Within optB86b-vdW, a freestanding sheet of InSbS (space group C2/m, no. 12) (4-layer slab) is found to have a calculated smallest direct gap of 1.229 eV.
Within r²SCAN, Y3IrIn3Si2 (space group P-62m, no. 189) is found to have a field gradient Vzz (Si) of -3.21 ×10²¹ V/m² and a field gradient's asymmetry (Si) of 0.00.
Within r²SCAN, VGaAl2 (space group I-4m2) is found to have a reflectance (450 nm) of 55 %, a reflectance (550 nm) of 53 %, a reflectance (633 nm) of 52 % and a reflectance (650 nm) of 52 %.
BaMg3Pt (space group Pm-3m) was studied in r²SCAN, where its shear modulus equals 22.1 GPa, its Young's modulus equals 57.1 GPa, its Poisson ratio equals 0.29, its density equals 4.92 g/cm³, its hydrostatic bulk modulus equals 45.4 GPa and its universal anisotropy index equals 1.7.
YSc4Zr (space group Amm2, no. 38) was studied in r²SCAN, where its electrons per atom (filled shells, Y 4d) equals 2.4, its band centre from the Fermi level (filled shells, Y 4d) equals -1.07 eV, its electrons per atom (filled shells, Sc 3d) equals 1.8, its band centre from the Fermi level (filled shells, Sc 3d) equals -0.89 eV, its electrons per atom (filled shells, Zr 4d) equals 3.2 and its band centre from the Fermi level (filled shells, Zr 4d) equals -0.97 eV.
Ba2CuMgFe2F14 (space group C2/c, no. 15) was studied in r2SCAN+U, where its energy above hull equals 23 meV/atom and its density equals 4.68 g/cm³.
C7H3NO6U (space group P21/c, no. 14) was studied in r2SCAN+rVV10, where its electrons per atom (filled shells, U 6d) equals 1.7, its band centre from the valence band top (filled shells, U 6d) equals -3.40 eV, its electrons per atom (filled shells, U 5f) equals 2.6, its band centre from the valence band top (filled shells, U 5f) equals -1.56 eV, its electrons per atom (filled shells, C 2p) equals 2.5 and its band centre from the valence band top (filled shells, C 2p) equals -4.86 eV.
Within r²SCAN, LaYGa2 (space group Amm2) is found to have an interband ε2 (0.5 eV) of 31, an interband ε2 (0.75 eV) of 27, an interband ε2 (1 eV) of 32, an interband ε2 (1.25 eV) of 22, an interband ε2 (1.5 eV) of 18 and an interband ε2 (2 eV) of 19.
KCa2AcSe4 (space group P2/m, no. 10) was studied in HSE06, where its calculated least direct gap equals 2.24 eV, its calculated band gap with spin-orbit coupling equals 2.16 eV and its calculated least direct gap with spin-orbit coupling equals 2.16 eV.
Within r²SCAN, ScMgCuAu (space group F-43m, no. 216) is found to have a volume of 17.2 Å³/atom.
W3S2 (space group I4/mmm, no. 139) was studied in r2SCAN+rVV10, where its formation energy equals -0.07 eV/atom.
Within r²SCAN, Sr3FeN3 (space group Cmcm) (at 300 K) is found to have a lattice thermal conductivity of 4.0 W/(m K), an isotopically pure lattice thermal conductivity of 4.0 W/(m K), a lattice thermal conductivity in 100 nm grains of 2.6 W/(m K), a lattice thermal diffusivity of 2.0 mm²/s, an isochoric heat capacity of 1.97 MJ/(m³ K) and a heat capacity weighted anharmonic linewidth percent of frequency of 2.7.
LaAl2Ge2 (space group P-3m1, no. 164) was studied in r²SCAN, where its formation energy equals -0.55 eV/atom.
zinc germanium phosphide (space group P-4m2, no. 115) ((001)-plane biaxial strain: +1%) was studied in PBEsol on HSE06 bands + spin-orbit coupling (remark: doubtful), where its electron mobility at 300 K (mean over directions) equals 1470 cm²/(V s), its electron mobility at 300 K (in the strained plane, on average) equals 1478 cm²/(V s), its electron mobility at 300 K (normal to the strained plane) equals 1452 cm²/(V s), its hole mobility at 300 K (mean over directions) equals 300.7 cm²/(V s), its hole mobility at 300 K (in the strained plane, on average) equals 295.7 cm²/(V s) and its hole mobility at 300 K (normal to the strained plane) equals 310.6 cm²/(V s). In experiments on unstrained ZnGeP2 (chalcopyrite, I-42d), the hole mobility is 20 cm²/(V s).
RbTl2Br4 (space group P2/m, no. 10) was studied in r2SCAN+rVV10, where its energy above hull equals 121 meV/atom, its cohesive energy equals 2.69 eV/atom, its density equals 4.59 g/cm³ and its formation energy with spin-orbit coupling equals -1.007 eV/atom.
Within r²SCAN, Ti6PtSn (space group Pm-3, no. 200) is found to have a density of states within about 0.2 eV of the Fermi level of 1.005 states/eV per atom.
Within HSE06, rock-salt yttrium nitride (space group Fm-3m, no. 225) is found to have a calculated band gap of 1.10 eV. As measured, it has a band gap of 1.5 eV.
Within r2SCAN+rVV10, a film of Pb(111) on delafossite-structured PdCoO2(01−11) is found to have a spacing of 1.35 Å.
rhombohedral Ni3Se2(10-11) on top of cubic PbS(100) was studied in r2SCAN+rVV10 (remark: this method failed a lab check: work of separation), where its work of separation equals 0.79 J/m².
Within r²SCAN, Co migration by the interstitial mechanism in InGaZnO4 (space group P2/m) (ordered crystalline, charge +2, unpaired electrons: 3) is found to have a migration barrier (along [0 1 0]) of 0.30 eV and a upper bound on the migration barrier (within the (0 0 1) plane) of 0.70 eV.
Within r2SCAN+rVV10, NpHfSe4 (space group Imma) is found to have a field gradient Vzz (Hf) of 3.14 ×10²¹ V/m², a field gradient's asymmetry (Hf) of 0.49, a quadrupole coupling size (Hf) of 255 MHz and a highest NQR line (Hf) of 53.4 MHz.
YLu3Ag2O4 (space group Amm2, no. 38) was studied in PBEsol, where its formation energy equals -2.45 eV/atom.
Within r2SCAN+rVV10, InPSe3S (space group P1, no. 1) is found to have an elastic constant (C11) of 42.9 GPa, an elastic constant (C12) of 8.8 GPa, an elastic constant (C13) of 23.5 GPa, an elastic constant (C22) of 37.2 GPa, an elastic constant (C23) of 22.3 GPa and an elastic constant (C33) of 35.5 GPa.
Within PET-MAD-S 1.6 (machine-learned potential), W2IrRu (space group Cmmm) is found to have a shear modulus (Hill average) of 127.1 GPa, a Young's modulus (Hill average) of 329.9 GPa, a Poisson's ratio (Hill average) of 0.298, a longitudinal speed of sound in a polycrystal of 4.890 km/s, a transverse speed of sound in a polycrystal of 2.624 km/s and an elastic Debye temperature of 354.8 K.
AgSnAsS4 (space group Imma, no. 74) was studied in r²SCAN, where its electron mass (along a) equals 0.29 m_e, its electron mass (along b) equals 0.35 m_e and its electron mass (along c) equals 0.41 m_e.
Within r2SCAN+SOC, hcp cadmium is found to have a calculated band gap of 0.00 eV. Experimentally, Cd (P63/mmc) has a band gap of 0 eV (a metal, no gap).
Within r2SCAN with HSE06 band edges, the Si_Ga defect in AuGaS2 (space group Cc, no. 9) (under the most favorable growth conditions for the defect) is found to have a formation energy with Fermi level at valence band top (charge +1) of 0.29 eV, a formation energy with Fermi level at valence band top (charge -1) of 3.76 eV, a formation energy with Fermi level at valence band top (charge -2) of 5.88 eV and a formation energy with Fermi level at valence band top (charge -3) of 8.32 eV.
Zr3Pd2PtZn3 (space group P-62m, no. 189) was studied in r²SCAN, where its electrons per atom (filled shells, Zn 3d) equals 9.9 and its band centre from the Fermi level (filled shells, Zn 3d) equals -7.25 eV.
LaMoN3 (space group R3c, no. 161) was studied in r²SCAN (remark: signs depend on the cell's orientation), where its piezoelectric stress coefficient (e15) equals -5.66 C/m², its piezoelectric stress coefficient (e22) equals -0.13 C/m², its piezoelectric stress coefficient (e31) equals -1.59 C/m² and its piezoelectric stress coefficient (e33) equals -3.77 C/m².
Within r²SCAN, BaAgCr2O8 (space group P-1, no. 2) is found to have a field gradient Vzz (Ag) of -11.9 ×10²¹ V/m² and a field gradient's asymmetry (Ag) of 0.16.
Within r²SCAN, RbGaH2 (space group Pnma) (at 300 K) is found to have a frequency below which heat is carried (50%) of 41 cm-1 and a frequency below which heat is carried (90%) of 221 cm-1.
Within r2SCAN with HSE06 band edges, the V_Se defect in Cu2CdGeSeS3 (space group Cm, no. 8) (under the most favorable growth conditions for the defect) (remark: further charges may be stable) is found to have a formation energy with Fermi level at valence band top (charge 0) of 1.43 eV.